Simulation summary

crystal  space group  system  experiment  theory  remark  result
In3Ru  P4_2/mnm  -  -  revPBE+D3  -  computed minimum direct band gap 0.60 eV
AgCr2FeO8  P-3m1  -  -  r2SCAN + SOC  -  magnetocrystalline anisotropy K 0.071 MJ/m³; magnetocrystalline anisotropy (MCA) 0.072 meV per magnetic atom; μ₀H_K 0.50 T; hardness parameter κ 0.84; theoretical maximum energy product 25 kJ/m³; magnetization due to electron spin 0.36 T
Sc3Zn  P63/mmc  -  -  r2SCAN  -  per-atom electron population of the occupied Sc(3d) states 2.0; normalized first moment of the occupied Sc 3d projected density of states about E_F -1.05 eV; per-atom electron population of the occupied Zn(3d) states 9.9; normalized first moment of the occupied Zn 3d projected density of states about E_F -6.78 eV
LaNiO2  P4/mmm  Hf substituting for Ni, 1 in 8  -  r2SCAN  doubtful  density of states within about 0.4 eV of the Fermi energy 0.146 states/eV per atom; net spin magnetization integrated over the cell 7.272 Bohr magnetons
RaS2  C2/c  Se substitutional on S, 1 in 16  -  PBEsol  -  substitution energy 0.20 eV
Fe2I8Pb  C2/m  -  -  r2SCAN+U+rVV10 shifted to the HSE06 gap  -  computed absorption edge offset above E_g 0.08 eV; lowest photon energy with direct absorption coefficient α_dir ≥ 10 μm⁻¹ 2.35 eV; absorption coefficient at 589 nm from direct transitions 1.0 per μm; ideal solar cell efficiency η (thickness L = 0.5 μm, direct absorption) 19.5 %
Cu6MnWSe8  P-4m2  -  -  r2SCAN  -  nearest-neighbour W–Se distance 2.40 Å; nearest-neighbour Cu–Se distance 2.41 Å; nearest-neighbour Mn–Se distance 2.42 Å
SrScZn17  R3m  -  -  r2SCAN  -  ε_2^inter(0.5 eV) 143; ε_2^inter(0.75 eV) 74; ε_2^inter(1 eV) 39; ε_2^inter(1.25 eV) 31; ε_2^inter(1.5 eV) 30; ε_2^inter(2 eV) 29
Pd2Ta  Immm  -  -  r2SCAN+rVV10  -  spin polarization of the current (negative for minority spin) 0.00 %; rms Fermi velocity 5.72 10⁵ m/s; minimum plasma frequency over all directions 3.84 eV; ρ × λ 9.4 10⁻¹⁶ Ω m²; minimum ρλ over the transport axes 7.0 10⁻¹⁶ Ω m²; ρ_0λ along the worst transport axis 19.1 10⁻¹⁶ Ω m²
Cd4S3Te  I-42m  -  -  r2SCAN+rVV10  -  computed minimum direct band gap 1.28 eV
Al2Ga3P6Tl  P3m1  -  -  vdW-DF-cx  -  computed VBM–CBM gap 0.57 eV
anorthite (Al2CaO8Si2)  P-1  Mg substitutional on Al, site 2i at 0.02 0.78 0.56  -  r2SCAN with HSE06 band edges  further charges may be stable  free-to-bound emission linewidth at 300 K (electron capture in charge state 0) 0.88 eV
BaSrHfZrO6  P21  electrons  -  HSE06 + SOC  -  Seebeck coefficient α for a doping density of 1e+18/cm³ at 900 K -680 μV/K; Seebeck coefficient α for a doping density of 1e+19/cm³ at 900 K -482 μV/K; Seebeck coefficient α for a doping density of 1e+20/cm³ at 900 K -292 μV/K; Seebeck coefficient α for a doping density of 1e+21/cm³ at 900 K -133 μV/K
YMgGa  P63/mmc  -  -  r2SCAN  -  unscreened free-carrier plasma energy ħω_p 3.15 eV; lowest of the three principal unscreened plasma energies 2.78 eV; position of the lowest plasmon resonance 13.50 eV; solar energy absorption of an opaque layer 45 %; light transmittance τ_v of a 10 nm layer 16 %; hyperbolic spectral bandwidth Δ(ħω) 0.00 eV
CaGeO5Ti  C2/c  p-type conduction  -  r2SCAN + SOC  -  Seebeck coefficient α for a doping density of 1e+18/cm³ at 900 K 840 μV/K; Seebeck coefficient α for a doping density of 1e+19/cm³ at 900 K 642 μV/K; Seebeck coefficient α for a doping density of 1e+20/cm³ at 900 K 444 μV/K; Seebeck coefficient α for a doping density of 1e+21/cm³ at 900 K 246 μV/K
Cu4GeS6Si  P1  -  -  r2SCAN  -  formation energy -0.49 eV per atom
H6MnRb3  Fm-3m  -  -  HLE17  -  density of states within about 0.2 eV of the Fermi energy 0.274 states/eV per atom; degree of spin polarisation around E_F 100 %; largest local magnetic moment (spin contribution) 3.759 Bohr magnetons
calcite-type BO3Yb  -  -  BO3Yb (P63/mcm): volume 10.53 Å³/atom (diffraction)  rSCAN  -  V/N 11.1 Å3/atom
TlSe-type TlInS2  I4/mcm  -  -  r2SCAN+rVV10  -  zz component of the Tl electric-field-gradient tensor in its principal axis system 2.35 ×10²¹ V/m²; asymmetry parameter of the electric field gradient at Tl 0.00; zz component of the In electric-field-gradient tensor in its principal axis system -6.05 ×10²¹ V/m²; asymmetry parameter of the electric field gradient at In 0.00; magnitude of C_Q(In) 113 MHz; position of the highest-frequency peak in the indium NQR spectrum 18.8 MHz
B4H16LiY  P-42m  -  -  r2SCAN+rVV10  -  average QTAIM charge of Li 0.91 e; average QTAIM charge of Y 2.11 e; average QTAIM charge of B 1.76 e; average QTAIM charge of H -0.63 e
C18H8N5S2  P21/m  -  -  r2SCAN+rVV10  -  ε_1 at 633 nm 2.8; optical dielectric constant (imaginary part, 633 nm) 4.1
Al2BaCu  R3m  -  -  r2SCAN  -  ε_1 at 633 nm 1.3; optical dielectric constant (imaginary part, 633 nm) 14
P4/nmm PaAs2 (001) deposited on C2/m CuAl (10-1), fit 2  -  -  -  r2SCAN+rVV10  -  work of separation 1.67 J/m²; shortest distance across the interface 2.34 Å; ΔΦ (film relative to the substrate) 0.112 eV
LiNTeTh  R-3m  -  -  PBEsol  -  frequency of the lowest Γ-point optical mode (negative values denote imaginary frequencies) 67.87 cm-1
C14H8N2O6U  P-1  -  -  r2SCAN+rVV10  -  magnetic moment per atom 0.00 μB per atom
Fm-3m SrF2 (110) deposited on C2/c Nb2O5 (001)  -  -  -  r2SCAN+rVV10  -  work of separation 0.470 J/m²; shortest distance across the interface 1.99 Å; interfacial dipole -1.17 eV
Mg5RhY  Cmcm  -  -  r2SCAN  -  shear modulus G 27.6 GPa; elastic modulus 70.7 GPa; Poisson's ratio 0.28; mass per unit volume 3.42 g/cm3; modulus of hydrostatic compression 53.6 GPa; A^U 1.4
BaCs2O7P2  P2_1/c  -  volume 18.54 Å³/atom (296 K, diffraction)  r2SCAN  -  V/N 18.8 Å3/atom
CuLa2O5Y  R3m  -  -  r2SCAN  -  mass per unit volume 5.71 g/cm3; cohesive energy E_c 6.50 eV per atom
ScAl3N4  Pmn21  -  -  r2SCAN  -  formation energy -1.66 eV per atom
As2GeSr2  P2_1/c  -  -  r2SCAN+rVV10  -  elastic stiffness C44 25.9 GPa; elastic stiffness C55 26.3 GPa; elastic stiffness C66 32.4 GPa; elastic stiffness C15 4.6 GPa; elastic stiffness C25 -9.7 GPa; elastic stiffness C35 9.6 GPa
CrF6O2Sb  P-1  -  -  r2SCAN+U+rVV10  -  average volume of chromium atoms by Bader partitioning 6.5 Å^3; average volume of antimony atoms by Bader partitioning 8.4 Å^3; average volume of oxygen atoms by Bader partitioning 13.7 Å^3; average volume of fluorine atoms by Bader partitioning 13.9 Å^3